Calculated properties

La5Pb3I in #193
functional: r2SCAN meta-GGA
interband ε2 averaged over 800–2500 nm: 21

NiAs-type TiSb in #194
functional: r2SCAN meta-GGA
remark: metallic, and in good metals electrons carry most of the heat
bulk/shear modulus ratio: 1.98
longitudinal speed of sound: 4.99 km/s
transverse sound velocity: 2.74 km/s
mean sound velocity vm: 3.05 km/s
Debye temp.: 324 K
theoretical minimum κL: 0.74 W m⁻¹ K⁻¹

FrMnCmSe3 in Cmcm
functional: r2SCAN+rVV10
mean Fr Bader volume: 42.6 Å³
mean Mn Bader volume: 14.5 Å³
average Bader volume of Cm: 20.3 Å³
mean Se Bader volume: 37.8 Å³

In2Al3GaAs4P2 in #8, 3 GPa
functional: evGW@r2SCAN
calculated lowest direct bandgap: 1.654 eV

MgGa2SnO6 in Pna21
functional: r2SCAN meta-GGA
calculated energy gap: 2.9 eV

trigonal Ge2Sb2Te5, n-type conduction
functional: r2SCAN with spin–orbit coupling
remark: The undoped crystal's own electrons and holes change the coefficient by 10 μV/K or more up to 10¹⁹ per cm³ at 300 K, up to 10²⁰ at 600 K and up to 10²¹ at 900 K, and the second set's often at heavier doping and lower temperature too. Those values, of which some even have their sign reversed, hang on the gap, and on giving electrons and holes the same relaxation time. r2SCAN usually makes a gap too narrow. HSE06 gives these bands a gap of 0.09 eV
thermopower at 900 K for a doping level of 1e+18 cm⁻³: -5 uV/K
thermopower at 900 K for a doping level of 1e+19 cm⁻³: -10 uV/K
thermopower at 900 K for a doping level of 1e+20 cm⁻³: -57 uV/K
thermopower at 900 K for a doping level of 1e+21 cm⁻³: -103 uV/K

SnHPO4 in P21/c
functional: r2SCAN+rVV10 shifted to the HSE06 gap
n(589 nm) at 20° from the a axis: 1.86
nb(589 nm): 1.87
589 nm refractive index for polarization 28° off the c-axis: 1.90

Ruddlesden-Popper Ba2ZrO4, F interstitial
functional: r2SCAN meta-GGA
E_bind (single F interstitial): 1.97 eV
partial atomic volume of a single added F atom: 9.5 Å³
ΔM_tot of the cell on adding one F atom: 1 Bohr magnetons

Ca2Y in #164
functional: r2SCAN meta-GGA
electronic density of states at the Fermi level N(EF): 1.30 per eV per atom

wurtzite MgTe
functional: PET-OMat-S (machine-learned potential)
V/N: 35 A^3/atom
measured: volume 32.42 Å³/atom (diffraction)

CrSb2F in I4/mmm
functional: r2SCAN meta-GGA
bulk resistivity times mean free path along the axis where the product is largest: 37.4 ×10⁻¹⁶ Ω m²

K4BiSc3O8 in #166
functional: HSE06 hybrid DFT
calculated energy gap: 3.5 eV

hcp Ni, uniaxial strain ε = +1.5% along [0001]
functional: DFT (PBEsol)
density of states within about 0.2 eV of the Fermi energy: 1.960 states/eV per atom
average vF: 2.194 10⁵ m/s
spin polarization near EF: -82.73 %
largest on-site spin moment: 0.627 Bohr magnetons
elastic strain energy: 2.027 meV/atom
applied uniaxial stress (σ > 0 for tension): 4.625 GPa
measured: unstrained Ni (Fm-3m): ordered moment 0.62 μB (for Ni, neutron scattering)

CsCrI3 in #60
functional: r2SCAN+U+rVV10
net magnetization: 0.0 μ_B/atom

Ca2LaAgSe4 in #10
functional: r2SCAN+rVV10
mh* (∥ b): 0.56 mₑ
hole effective mass along [101]: 0.88 mₑ
hole effective mass along [10−1]: 13 mₑ

TlAgCdCl6 in #163
functional: r2SCAN+rVV10
V/N: 25 A^3/atom

Sr2LaMn2FeO9 in #165
functional: r2SCAN+U
shear modulus of elasticity: 90 GPa
Young modulus: 233 GPa

ordered Cd0.8Hg0.2S0.8Te0.2 in #8
functional: DFT (PBEsol)
V/N: 27 A^3/atom

Ni3PtZn4 in #47
functional: r2SCAN meta-GGA
electrical resistivity at 300 K: 4 uOhm cm

Ca(HSeO3)2·H2O in #2
functional: r2SCAN meta-GGA
conduction-band Fröhlich electron–phonon coupling constant: 4.22
polaronic binding energy of a conduction electron: 273 meV
valence-band Fröhlich constant: 8.84
average longitudinal optical (LO) phonon energy: 61 meV

Sc5Ge2Sb in #140
functional: r2SCAN meta-GGA
electronic density of states N(EF) with SO coupling: 0.67 per eV per atom

Zr4C3N in #221
functional: HSE06 hybrid DFT
V/N: 13 A^3/atom

Hf2N2S in #164, H interstitial
functional: r2SCAN with HSE06 band edges
(+1/-1) transition level above the valence band: 1.20 eV
(+1/-1) transition level below the conduction band: 0.57 eV

ordered Sc0.625Al0.375N in #99
functional: DFT (PBEsol)
calculated energy separation between the highest filled and lowest empty states: 0.151 eV